First-principles data

* Ba2Nd2Cd2H [I-4]: DFT-PBEsol (remark: 4f moments left out) total magnetic moment per atom 0.00 μ_B/atom
* La2Pd4AuGe3 [P-4m2]: DFT-r2SCAN La-5d N(EF) per eV per La atom 0.79, La-4f N(EF) per eV per La atom 0.093, Pd-4d N(EF) per eV per Pd atom 0.31, Au-5d N(EF) per eV per Au atom 0.15, Ge-4s N(EF) per eV per Ge atom 0.051, Ge-4p N(EF) per eV per Ge atom 0.64
* UPS [P4/nmm]: DFT-r2SCAN E_f -1.49 eV/atom
* BaCmF5 [No. 15]: DFT-r2SCAN atomic volume 15.9 Å3/atom
* BaPt2GeBi [No. 11]: DFT-r2SCAN Ba-5d N(EF) per eV per Ba atom 0.20, Pt-5d N(EF) per eV per Pt atom 0.25, Ge-4s N(EF) per eV per Ge atom 0.053, Ge-4p N(EF) per eV per Ge atom 0.29, Bi-6s N(EF) per eV per Bi atom 0.057, Bi-6p N(EF) per eV per Bi atom 0.41
* SrRhO2 [No. 63]: DFT-r2SCAN ΘCW 95 K
* C2H7ClN4S [No. 14]: r²SCAN+rVV10 atomic volume 10.3 Å3/atom; vs measured: volume = 10.93 Å³/atom (295 K, diffraction)
* MnCo5Ga2 [No. 139]: DFT-r2SCAN total magnetic moment per atom 1.31 μ_B/atom
* hexagonal InGaO3 (0001)/β-Ag2MoO4 (111) interface: r²SCAN+rVV10 ideal work of separation (W_sep) 1.27 J/m2, smallest cross-interface atomic separation 1.88 Å, interface dipole Δ -0.44 eV
* Pb4FeSb6S14 [P21/c]: RPBE (remark: it relaxed far from the starting structure) E_f -0.30 eV/atom
* K2AgSbS4 [Pnn2], F on S's site, site 4c at 0.04 0.8 0.32: DFT-HSE06 (-/+) defect level above the top of the valence band 0.93 eV, (-/+) defect level below the bottom of the conduction band 1.28 eV
* Ge(PO4)(OH) [P21/c]: r²SCAN + SOC spin-splitting energy ΔE (VB) 0.00 meV, valence-band spin-splitting coefficient α 0.00 eV Å, conduction-electron spin splitting 0.00 meV, spin-splitting parameter α of the conduction band 0.00 eV Å
* TaRuSi [Pnma]: DFT-r2SCAN middle principal plasma frequency normalised by the highest 0.79, flat-surface solar absorptance 45 %, luminous transmittance in daylight (10 nm film) 18 %, −Re(ε)/Im(ε) at a wavelength of 633 nm 0.00, reflectance at 633 nm 53 %, difference in %R between polarizations (λ = 633 nm) 0 points
* rhombohedral Ba2BiSbO6 (11-20) with a cubic TiCoSb (110) overlayer: r²SCAN+rVV10 with HSE06 band edges valence band offset Ev(TiCoSb) − Ev(Ba2BiSbO6) 1.05 eV, conduction band offset Ec(TiCoSb) − Ec(Ba2BiSbO6) -0.253 eV
* La5Fe2 [C2/c]: DFT-r2SCAN fractional change in magnetic moment per fractional change in volume 2.18, bulk modulus under hydrostatic loading 29.5 GPa
* Co4Ni [No. 71]: DFT-HSE06 theoretical band gap 0.00 eV